Computed values

Task: estimate the r2SCAN result for FeAs3 (space group P-1, No. 2).
Answer: mean atomic volume 17.8 Å³/atom

Q: What does WC give for Hg3ZnSe2Te2 (space group P3m1, No. 156)?
A: The mean atomic volume is 30.1 Å³/atom.

Task: estimate the r2SCAN result for CaCuAu (space group P-6m2, No. 187).
Answer: mean atomic volume 21.0 Å³/atom

Q: What does r2SCAN give for W2Pb (space group I4/mmm, No. 139)?
A: The mean atomic volume is 20.5 Å³/atom.

Q: What does r2SCAN give for Ca4AuIn (space group C2/c)?
A: The mean atomic volume is 32.9 Å³/atom.

In experiments on unstrained BeSiN2 (Pna21), the volume is 8.36 Å³/atom (diffraction).
Q: What does PBEsol give for chalcopyrite BeSiN2 (space group I-42d, No. 122) (-1% biaxial strain parallel to (110))?
A: The mean atomic volume is 8.2 Å³/atom.

Q: What does PET-OMat-S+D3(BJ) (machine-learned potential) give for Hf3PtS2Se6 (space group P2/m) (+1% uniaxial strain along [010])?
A: The mean atomic volume is 22.9 Å³/atom.

Q: What does rVV10 give for VS3 (space group P-1, No. 2)?
A: The mean atomic volume is 18.3 Å³/atom.

Task: estimate the HSE06 result for Ni3Ga (space group I4/mmm, No. 139) (-0.75% uniaxial strain parallel to [110]).
Answer: mean atomic volume 11.1 Å³/atom

Q: What does r2SCAN give for CsPtAg (space group P42/mmc, No. 131)?
A: The mean atomic volume is 39.8 Å³/atom.

Q: What does PBEsol give for In4As3Sb (space group R3m, No. 160)?
A: The mean atomic volume is 29.8 Å³/atom.

Experimentally, SrP (P-62m) has a volume of 28.14 Å³/atom (diffraction).
Task: estimate the r2SCAN result for SrP (space group P-62m, No. 189).
Answer: mean atomic volume 28.5 Å³/atom

When unstrained CaPb3 (Pm-3m) is measured, the volume is 29.25 Å³/atom (diffraction).
Task: estimate the LDA result for CaPb3 (space group Pm-3m, No. 221) (-2% biaxial strain parallel to (001)).
Answer: mean atomic volume 27.1 Å³/atom

Task: estimate the r2SCAN+rVV10 result for Y2ScIn3Se6 (space group C2/m).
Answer: mean atomic volume 27.0 Å³/atom

Q: What does r2SCAN give for Mn4IrPt2Ga (space group I-4m2, No. 119)?
A: The mean atomic volume is 14.4 Å³/atom.

Measurements on ZnO (P63mc) find a volume of 11.80 Å³/atom (diffraction).
Q: What does MS-B86bl give for ZnO (space group I4/m, No. 87)?
A: The mean atomic volume is 14.6 Å³/atom.

Q: What does r2SCAN give for Y2TaMnSi2 (space group P-4m2)?
A: The mean atomic volume is 19.9 Å³/atom.

Q: What does r2SCAN give for Au5GeBi2 (space group Cm, No. 8)?
A: The mean atomic volume is 21.3 Å³/atom.

Task: estimate the r2SCAN+U result for Cr5O12 (space group Pbcn, No. 60).
Answer: mean atomic volume 14.1 Å³/atom

Task: estimate the r2SCAN+rVV10 result for Rb3LiNp2Se6 (space group C2/m, No. 12).
Answer: mean atomic volume 30.2 Å³/atom

Q: What does LDA give for In2NP (space group P3m1, No. 156) (+1.5% biaxial strain parallel to (0001))?
A: The mean atomic volume is 20.1 Å³/atom.

Task: estimate the r2SCAN result for La4Co2Ni (space group I-42d).
Answer: mean atomic volume 24.1 Å³/atom

Q: What does r2SCAN give for NbCu2 (space group Immm, No. 71)?
A: The mean atomic volume is 13.7 Å³/atom.

Q: What does r2SCAN give for La2PdN2 (space group I4/mmm, No. 139)?
A: The mean atomic volume is 17.9 Å³/atom.

Measurements on unstrained Cu2O (Pn-3m) find a volume of 12.97 Å³/atom (diffraction).
Q: What does r2SCAN give for cuprite (Cu2O) (-3% uniaxial strain parallel to [110])?
A: The mean atomic volume is 12.7 Å³/atom.

Task: estimate the r2SCAN result for Ni3Pt5 (space group P4/mmm, No. 123).
Answer: mean atomic volume 13.7 Å³/atom

Experiment gives unstrained Mg2SiO4 (Pnma) a volume of 10.37 Å³/atom (295 K, diffraction).
Task: estimate the r2SCAN result for Mg2SiO4 (space group P-3m1, No. 164) (-2.4% uniaxial strain parallel to [1-100]).
Answer: mean atomic volume 10.3 Å³/atom

Q: What does r2SCAN give for NaCe3S6 (space group Cmc21, No. 36)?
A: The mean atomic volume is 24.6 Å³/atom.

Task: estimate the r2SCAN result for Rb2KMg2F7 (space group I4/mmm, No. 139).
Answer: mean atomic volume 14.7 Å³/atom

Task: estimate the PBEsol result for MoCu5 (space group Cmmm, No. 65).
Answer: mean atomic volume 12.2 Å³/atom

In the lab, SiO2 (P3221) at ambient pressure shows a volume of 12.55 Å³/atom (diffraction).
Task: estimate the SevenNet-0 (machine-learned potential) result for SiO2 (space group R32, No. 155) (pressurized to 5 GPa).
Answer: mean atomic volume 14.9 Å³/atom

Q: What does r2SCAN+rVV10 give for Mg(IO3)Cl (space group Cmce)?
A: The mean atomic volume is 15.2 Å³/atom.